Calculated properties

r²SCAN gives copper gold germanide (Cu2AuGe) (Pmma) a volume of 15.8 A^3/atom. r²SCAN predicts that scandium ruthenium carbide (Sc3RuC4) (Immm) has a volume of 11.5 A^3/atom. Experimentally, it has a volume of 11.51 Å³/atom (293 K, diffraction). r²SCAN+rVV10 predicts that silver mercury chloride (Ag5HgCl12) (P-1) has a volume of 24.4 A^3/atom. BEEF-vdW predicts that TaPt2 (Immm) has a volume of 16.3 A^3/atom. Measurements on TaPt2 (Cmcm) find a volume of 15.90 Å³/atom (diffraction). DFT-LDA predicts that calcium zinc bromide (CaZnBr2) (R-3m) (remark: doubtful: it relaxed to a cell whose proportions differ from the given one's by over 8%) has a volume of 31.3 A^3/atom. r²SCAN gives the Sc-Ni-Ga compound Sc2Ni9Ga (P4/mmm) (-2.4% (001) biaxial strain) (remark: doubtful) a volume of 11.7 A^3/atom. GGA-PBEsol gives Ti2AuAg (I4/mmm) a volume of 16.3 A^3/atom. HSE gives AuScTe2 (I-42d) a volume of 33.2 A^3/atom. r²SCAN+rVV10 gives Sb8S3 (R-3m) a volume of 27.8 A^3/atom. SevenNet-0+D3(BJ) (machine-learned potential) predicts that Zn2Cd2SSe3 (P-421m) has a volume of 24.7 A^3/atom. HSE gives the Zn-Ir-Au compound Zn3IrAu2 (P4/mmm) a volume of 15.1 A^3/atom. r²SCAN predicts that gallium molybdenum oxide (GaMo3O6) (R-3) (treated as non-magnetic) has a volume of 12.3 A^3/atom.